With r²SCAN, we obtain for a random alloy of Cu2Zn0.75Mg0.25SiS4 [Pmn21] an average volume per atom of 18.1 Å^3/atom. Calculations on RhSbO4 [Cmmm] with r²SCAN yield an average volume per atom of 11.1 Å^3/atom. Calculations on RuAl3 [P42/mnm] with r²SCAN yield an average volume per atom of 17.3 Å^3/atom. With r²SCAN, we obtain for Mg6PtCu5 [Cmmm] an average volume per atom of 15.2 Å^3/atom. Calculations on Mo2GaC MAX phase [P63/mmc] with r²SCAN yield an average volume per atom of 13.2 Å^3/atom. Experiment gives C26H12F2N2O4 (P21/c) at ambient pressure a volume of 10.64 Å³/atom (295 K, diffraction). With rVV10, we obtain for C26H12F2N2O4 [P21/c] (P = 2 GPa) an average volume per atom of 9.1 Å^3/atom. With PBEsol, we obtain for Mo4C3 [R-3m] an average volume per atom of 11.2 Å^3/atom. Calculations on SnCSi6 [Cm] with PET-OMAD-S (machine-learned potential) yield an average volume per atom of 18.5 Å^3/atom. When HfGe2 (Cmcm) is measured, the volume is 18.03 Å³/atom (diffraction). With MACE-MPA-0 (machine-learned potential), we obtain for HfGe2 [Cmcm] an average volume per atom of 17.8 Å^3/atom. Calculations on Mg4GaSn5 [P4/mmm] with MS-PBEl yield an average volume per atom of 23.5 Å^3/atom. Calculations on BaMoS4 [I41/a] with r²SCAN yield an average volume per atom of 28.6 Å^3/atom. Calculations on C8H12CuN4O6V2 [P21/c] with r²SCAN+rVV10 yield an average volume per atom of 10.0 Å^3/atom. With AM05, we obtain for LaCaPtAl [R3m] an average volume per atom of 29.6 Å^3/atom. With r²SCAN+SOC, we obtain for Ti2NP [R3m] an average volume per atom of 12.1 Å^3/atom.